Ti3Ni2IrGa3 (space group P-62m) was studied in r²SCAN, where its calculated Eg equals 0.00 eV.
Within r²SCAN, TiGeO4 (space group I-4m2) is found to have a softest optical mode frequency at q = 0 (negative if unstable) of 197.9 cm-1, a directionally averaged lattice thermal conductivity κL at 300 K of 22.40 W/(m K), a basal-plane (⊥ c) lattice thermal conductivity at T = 300 K of 24.79 W/(m K), a lattice thermal conductivity parallel to c (300 K) of 17.62 W/(m K) and an orientation-averaged phonon thermal conductivity at 300 K for isotopically pure material of 22.80 W/(m K).
Within r²SCAN, a (112)-oriented chalcopyrite MnGeP2 surface (remark: may be polar) is found to have a surface energy per unit area of 1.03 J m⁻².
Within r2SCAN+rVV10, RbTaCl6 (space group C2/c) is found to have a Cl a-axis RMS displacement at 298 K of 0.159 Å, a √⟨u_b²⟩ of Cl at 298 K of 0.163 Å and a Cl c-axis RMS displacement at 298 K of 0.159 Å.
Within r2SCAN+rVV10, ReSbO2F8 (space group P21/c) is found to have a number of 5d electrons per rhenium atom in filled states of 3.7, a DOS-weighted average of E − E_VBM over occupied Re 5d states of -4.42 eV, a number of 5s electrons per antimony atom in filled states of 0.6, a DOS-weighted average of E − E_VBM over occupied Sb 5s states of -7.42 eV, a number of 5p electrons per antimony atom in filled states of 0.8 and a DOS-weighted average of E − E_VBM over occupied Sb 5p states of -4.03 eV.
fluorite-type AuGa2 was studied in PBEsol+SOC, where its electron–phonon coupling constant λ equals 0.51, its Σλ_ν/λ for the three lowest phonon branches (ν = 1–3) equals 55 %, its critical temperature for superconductivity equals 0.69 K, its anisotropic superconducting transition temperature equals 0.74 K, its Tc (McMillan) equals 0.86 K and its Allen–Dynes Tc equals 0.88 K. Experimentally, it has an electron–phonon coupling constant of 0.442 (fluorite, single crystal, by McMillan's formula, from measured Tc, assuming mu* = 0.1) and a superconducting temperature of 1.09 K (fluorite, single crystal, transition midpoint, nominal composition, minor second phase, ac magnetic susceptibility).
Fr2KBr3 (space group P-3m1) was studied in r2SCAN+rVV10, where its dNN(K–Br) equals 3.34 Å and its dNN(Fr–Br) equals 3.65 Å.
Ni on Ga's site in YGaS3 (space group Ama2) was studied in r2SCAN+rVV10 with HSE06 band edges, where its luminescence band width at 300 K for capture of an electron by the defect with charge 0 equals 0.41 eV.
The (210) surface of GeO2 (space group Fd-3m) was studied in r²SCAN, where its surface energy per unit area equals 1.22 J m⁻².
Within r²SCAN, SrMgAgAl2 (space group Imm2) (remark: metallic, and in good metals electrons carry most of the heat) is found to have an electronic thermal conductivity from the Wiedemann–Franz law at 300 K of 50 W/(m K), a Pugh's ratio B/G of 1.83, a P-wave velocity VP of 4.85 km s⁻¹, a transverse acoustic velocity of 2.73 km s⁻¹, an average sound speed v_avg of 3.03 km s⁻¹, a θ_Debye of 316 K and a lower limit of lattice thermal conductivity of 0.70 W/(m K).
VCoNiPt (space group Pmmm) was studied in r²SCAN, where its resistivity–mean free path product along the worst axis equals 12.3 ×10⁻¹⁶ Ω m² and its degree of spin polarization of the current equals 55 %.
Within r²SCAN, the 99Ru Mössbauer spectrum of ScTa2Ru5B2 (space group Cmmm) is found to have an average isomer shift relative to Ru metal of -0.13 mm/s.
Within r²SCAN, Rb2NpO4(O2) (space group Immm) is found to have a hole effective mass along the b axis of 12 m₀ and a mh* along a of 16 m₀.
Within PET-MAD-S 1.6 (machine-learned potential), V3Pd4 (space group P6/mmm) is found to have a mean atomic volume of 14.3 Å3/atom.
TaMnGaC (space group P63mc) was studied in r²SCAN, where its electric field gradient (EFG) Vzz at tantalum nuclei equals 12.1 ×10²¹ V/m², its electric field gradient asymmetry η at the tantalum nucleus equals 0.00, its magnitude of the Ta quadrupole coupling constant equals 924 MHz, its frequency of the uppermost Ta NQR line equals 198 MHz, its electric field gradient (EFG) Vzz at manganese nuclei equals 0.41 ×10²¹ V/m² and its electric field gradient asymmetry η at the manganese nucleus equals 0.00.
cubic perovskite BaMoO3 (space group Pm-3m) was studied in r²SCAN, where its enthalpy of formation equals -2.64 eV atom⁻¹. Experiment gives it a formation enthalpy of -1227 kJ/mol (at 298 K, by bomb calorimetry and emf).
Within r2SCAN+rVV10, LiBaTaS4 (space group P21/m) is found to have a hole effective mass along the b axis of 0.68 m₀, a valence-band hole effective mass at an angle of 6° to the reciprocal axis a* of 1.8 m₀ and a valence-band hole effective mass at an angle of 6° to c of 12 m₀.
Ag2ZnSiO4 (space group Pc) (+1.5% biaxial strain in the (001) plane) was studied in HSE, where its maximum first-shell O–neighbour separation r_max equals 1.645 Å and its perpendicular strain ε⊥ along the (001) normal equals -1.730 %.
Within r2SCAN and r2SCAN+rVV10, Tl2Sn2S3 (space group C2/c) is found to have a high-frequency dielectric constant ε∞ of 10.5, an ionic contribution to the dielectric constant of 97.5, a real part of the refractive index of 3.24, a Δn of 0.285, a normal-incidence reflectance below the band gap of 0.279 and an αe of 34.7 Å³ per formula unit.
LaCuZn4 (space group P-6m2) was studied in r²SCAN, where its compression modulus equals 87 GPa.
Within r²SCAN, Nb2Ni3S8 (space group Pbam) is found to have a high-frequency dielectric constant ε∞ of 14.0, an ionic contribution to the dielectric constant of 1.58, a real part of the refractive index of 3.74, a Δn of 0.608, a normal-incidence reflectance below the band gap of 0.335 and an αe of 47.7 Å³ per formula unit.
GaCl4 (space group C2/m) was studied in r2SCAN+rVV10, where its electric field gradient (EFG) Vzz at gallium nuclei equals -10.6 ×10²¹ V/m², its electric field gradient asymmetry η at the gallium nucleus equals 0.82, its magnitude of the Ga quadrupole coupling constant equals 43.8 MHz and its frequency of the uppermost Ga NQR line equals 24.2 MHz.
Within r2SCAN+rVV10, AgCd2GaO4 (space group I-42m) is found to have a calculated Eg of 0.00 eV.
Zr6MnAu2 (space group P-62m) was studied in r²SCAN, where its reflectance at 450 nm equals 52 %, its reflectance at 550 nm equals 51 %, its reflectance at 633 nm equals 54 % and its reflectance at 650 nm equals 55 %.
Within r²SCAN, La3AgGeS7 (space group P63) is found to have a high-frequency dielectric constant ε∞ of 6.70, an ionic contribution to the dielectric constant of 8.78, a real part of the refractive index of 2.59, a Δn of 0.007, a normal-incidence reflectance below the band gap of 0.196 and an αe of 43.9 Å³ per formula unit.
HfTiMnFe (space group P4mm) was studied in r²SCAN, where its electric field gradient (EFG) Vzz at iron nuclei equals 0.27 ×10²¹ V/m² and its electric field gradient asymmetry η at the iron nucleus equals 0.00.
Si2H4O2SSe (space group Pc) (at 1 GPa) was studied in DD-RSH-CAM, where its calculated Eg equals 5.55 eV.
Within r²SCAN, MnGaB (space group Cmmm) is found to have a compression modulus of 124 GPa.
Within r²SCAN, Ca2LaAg9 (space group R-3m) is found to have a shear modulus μ of 21.6 GPa, a modulus of elasticity in tension of 59.0 GPa, a Poisson's ratio σ of 0.36, a mass density of 7.66 g/cm³, a bulk modulus (K) of 71.5 GPa and an elastic anisotropy (universal index) of 0.30.
Within Boltzmann equation in r2SCAN, alpha-Mg3Sb2 (temperature: 300) is found to have an isotropic average of the lattice thermal conductivity tensor at 300 K (Boltzmann transport, r2SCAN meta-GGA) of 1.36 W/(m K), a smallest principal value of the lattice thermal conductivity tensor at 300 K from the Boltzmann transport equation with r²SCAN of 1.34 W/(m K), a lattice thermal conductivity anisotropy ratio κ_max/κ_min at 300 K (BTE, r2SCAN) of 1.05, a mean ratio of phonon line width to phonon frequency at 300 K (DFT-BTE, r2SCAN) of 7.22 % and a fractional contribution of intermode tunnelling to κph at T = 300 K from the phonon Boltzmann equation in r2SCAN of 11.25 %. Experimentally, it has a thermal conductivity of 1.4 W/(m K) (300 K).
Ba6In5N (space group R-3c) was studied in r²SCAN, where its electric field gradient (EFG) Vzz at barium nuclei equals -7.16 ×10²¹ V/m², its electric field gradient asymmetry η at the barium nucleus equals 0.55, its magnitude of the Ba quadrupole coupling constant equals 40.9 MHz, its frequency of the uppermost Ba NQR line equals 21.4 MHz, its electric field gradient (EFG) Vzz at nitrogen nuclei equals 0.85 ×10²¹ V/m² and its electric field gradient asymmetry η at the nitrogen nucleus equals 0.00.
Within r²SCAN, ordered Cd0.75Zn0.25Se0.25Te0.75 (space group R3m) (-1.5% biaxial strain in the (10-10) plane) is found to have a mean atomic volume of 31.4 Å3/atom.